PBE gives ordered Sc₀.₅Al₀.₅N (R3̄m) an average volume per atom of 10.0 Å3/atom. PBEsol predicts that MgCd₂ZnO₄ (Cm) (ε_[100] = -2.25%, uniaxial) has a cell parameter a of 12.36 angstrom, a b-axis length of 3.418 angstrom, a unit cell dimension c of 5.826 angstrom, a density of 5.689 g/cm^3, a mean distance to the closest neighbouring atom of 2.015 angstrom and a smallest first-neighbour distance of magnesium of 1.944 angstrom. LDA gives half-Heusler HfPtGe (F4̄3m) an orientationally averaged effective hole mass (harmonic average) of 0.336 m0, a VRH shear modulus G of 67.60 GPa, a Young's modulus E in the Hill approximation of 179.7 GPa, an elastic tensor component C11 of 238.1 GPa and an elastic tensor component C12 of 143.5 GPa. PBE gives NiSO4·H2O (C2/c) a maximum on-site magnetic moment of 1.60 μ_B, a magnetization of 0.00 T and an E(lowest non-FM order) − E(FM) of -10 meV per magnetic atom. PBE predicts that the (001) surface of Ru2GeSi (P21) (4.8 Å film) has a work function Φ of 4.64 eV. r²SCAN gives Cs₃AgPb₉ (P6̄2m) a formation energy of -0.17 eV per atom. a learned potential, quasi-harmonic to first order, on a structure that the potential relaxed and DFT didn't predicts that Mo₂P₃ (P6̄m2) has a mean linear thermal expansivity at 300 K calculated with a machine-learned force field (MLFF) of 4.8 ×10⁻⁶ K⁻¹, a MLIP-predicted mean CLTE, 300 K to 1000 K of 5.5 ×10⁻⁶ K⁻¹, a MLIP-predicted mode-averaged Gruneisen parameter at T = 300 K of 1.08, a (∂P/∂T)_V at 300 K from a machine-learned interatomic potential of 2.41 MPa/K, an a-axis CTE at 300 K (MLIP) of 5.3 ×10⁻⁶ K⁻¹ and a b-axis CTE at 300 K (ML potential) of 5.3 ×10⁻⁶ K⁻¹. r2SCAN+rVV10 predicts that Lu₂Bi₂Hf₃S₁₂ (C2/m) has a formation energy of -1.53 eV per atom. r²SCAN predicts that MoFe2Co2Be18 (Fd-3m) has a rigidity modulus of 131 GPa and a modulus of elasticity of 304 GPa. VASP (PBEsol with hybrid band edges) gives GaSb doped to 10^18.85 cm⁻³ with beryllium, grown at 625 °C in 10^−3 bar of hydrogen with the anion chemical potential a fraction 1 of the way from the anion-poor to the anion-rich limit, and subsequently annealed at 500 °C a base-10 logarithm of the hole concentration per cm³ of 18.85, a thermal ionisation energy of the acceptor of 0.0101 eV, a log10 of the solubility limit in cm⁻³ of 20.04 and a supersaturation Δμ of -0.486 eV. Measurements on CrAs (B31 (MnP type), Pnma) find a density of 6.81 g/cm³. r²SCAN gives CrAs (chromium arsenide) (F4̄3m) a density of 4.69 g/cm^3, an energy relative to competing phases of 399 meV per atom, a cohesive energy per atom of 3.18 eV per atom and a density of states at the Fermi energy of 0.38 per eV per atom. r²SCAN predicts that LiTiTe₂ (P3̄m1) has an average volume per atom of 23.9 Å3/atom. r2SCAN+rVV10 predicts that RaPbCl₆ (R3̄) has a density of 4.94 g/cm^3, an energy relative to competing phases of 25 meV per atom and a cohesive energy per atom of 3.27 eV per atom. r²SCAN predicts that W₂NiIr₄Ga (I4/mmm) has a density of 18.65 g/cm^3, a cohesive energy per atom of 6.79 eV per atom and a density of states at the Fermi energy of 0.51 per eV per atom. PBEsol gives AlB2-type zirconium diboride ((112̄0) plane strained biaxially by -1.6%) a min. optical phonon freq. at Γ (imag. as negative) of 471.9 1/cm, a total EPC strength λ of 0.111 and an electron mean free path at 300 K of 55.56 nm. an estimate of Eu²⁺'s light (r2SCAN+U ΔSCF and a learned potential's force constants, scaled to measurement) predicts that CaSiN₂ (calcium silicon nitride) (I4̄2d) has an estimated photon energy of the 5d–4f luminescence of divalent europium of 2.06 eV. r2SCAN+rVV10 gives AgGaSnSe4 (I-4) a net spin moment of 0.00 Bohr magnetons per atom. WC predicts that L12 MgAg₃ ((001) plane strained biaxially by -0.8%) (remark: doubtful) has an E_strained − E_unstrained of 0.206 meV per atom. In the lab, BiBr3 (P21/c) shows a density of 5.7 g/cm³ (298 K) and a cohesive energy of 1.96 eV per atom (heats of formation). r2SCAN+rVV10 gives BiBr₃ (bismuth bromide) (R3̄) a density of 5.29 g/cm^3, an energy relative to competing phases of -309 meV per atom and a cohesive energy per atom of 2.54 eV per atom. PBE gives PrNiSi₂ (Cmcm) a rigidity modulus of 67 GPa and a modulus of elasticity of 168 GPa. HSE06 predicts that K₂PdBr₂Cl₂ (C2) has a calculated smallest direct gap of 3.03 eV. SCC-DFTB (tight binding) predicts that hexagonal diamond Si (P63/mmc) (+0.5% uniaxial strain along [11-20]) has an E_strained − E_unstrained of 0.255 meV per atom and a uniaxial stress (tension positive) of 0.800 GPa. PBEsol gives BaAg (Cmcm) a square-wire resistivity ρ (w = 8 nm, T = 300 K) of 27.7 micro-ohm cm. HSE06 predicts that KLiBaZnF₆ (F4̄3m) has a calculated band gap of 8.29 eV. In the lab, FeP2 (Pnnm) shows a formation enthalpy of -192 kJ/mol (298 K). PBE predicts that marcasite-type iron diphosphide (Pnnm) has a formation energy of -0.57 eV per atom. PBEsol predicts that ordered Cd₀.₅Zn₀.₅Te (P3m1) (remark: without LO-TO splitting) has a top zone-centre optical mode of 175 1/cm. r2SCAN+U gives Co3Fe6Ge3O16 (Cm) a density of 5.48 g/cm^3 and an energy relative to competing phases of 38 meV per atom. a learned potential, which relaxed it where DFT didn't predicts that RbTaNiAs₂ (I4̄m2) has a volume from machine-learning force field relaxation without DFT refinement of 22.80 Å3/atom, a formation energy after relaxation with a machine-learned potential only of -0.541 eV per atom and a ML-predicted energy above hull at the ML-relaxed geometry of -1 meV per atom. HSE06 gives Tl2PbGeTe4 (I-42m) a calculated band gap of 0.51 eV. Experimentally, Sn (I4/mmm) has a = 3.182, c = 5.831 Å (diffraction). Experimentally, Sn (A5, I41/amd) has a density of 7.3 g/cm³ (298 K). PBE predicts that bct tin (I4/mmm) has a cell parameter a of 3.557 angstrom, a unit cell dimension c of 4.425 angstrom, a density of 7.044 g/cm^3, a mean distance to the closest neighbouring atom of 3.349 angstrom and a shortest interatomic contact of 3.349 angstrom. HSE06 predicts that cristobalite-like boron phosphate has a calculated smallest direct gap of 9.91 eV. HSE06@PBE predicts that PbGeZn₂O₄ (P4mm) (superlattice, 2/2 stacking) has a calculated band gap of 2.44 eV.